Computed values

[r²SCAN+U] triclinic CuNi9O10 in P-1, no. 2 (remark: the magnetic order is undecided): max. atomic moment = 1.66 Bohr magnetons, μ_0M_s = 0.06 T
[r²SCAN+rVV10] Ba12Ag6Sn in Im-3: average volume per atom = 40.5 Å3/atom
[r²SCAN+rVV10 shifted to the HSE06 gap] MoO3 in Pc: theoretical E_onset − Eg = 0.99 eV, E_onset (direct absorption, α = 10/μm) = 3.96 eV, direct-transition absorption coefficient α(589 nm) = 0.00 per μm, maximum theoretical PV efficiency for a 0.5-micrometer-thick absorber (direct absorption only) = 3.6 %
[r2SCAN] cubic Cm in Fm-3m, no. 225: reflectance at a wavelength of 450 nm = 56 %, reflectance at a wavelength of 550 nm = 61 %, reflectance at a wavelength of 633 nm = 63 %, reflectance at a wavelength of 650 nm = 64 %
[optB86b-vdW] orthorhombic Ba3Ho2P4S16 in Pbcn, no. 60: average volume per atom = 24.4 Å3/atom; vs lab value: volume 24.58 Å³/atom (293 K, diffraction)
[r2SCAN] Hf2NiGe in P21/m: elastic modulus c46 = 9.0 GPa
[r2SCAN] orthorhombic Np3PN6 in Cmc2_1, no. 36: total spin moment (SOC included) = 7.61 μB per formula unit
[r2SCAN] tetragonal GdRhSi3 in I4mm, no. 107: main component Vzz of the EFG tensor at Gd = 4.06 ×10²¹ V/m², asymmetry parameter of the electric field gradient at Gd = 0.00, size of the Gd NMR quadrupolar coupling CQ = 125 MHz, max. NQR freq. (Gd) = 62.3 MHz, main component Vzz of the EFG tensor at Rh = -3.60 ×10²¹ V/m², asymmetry parameter of the electric field gradient at Rh = 0.00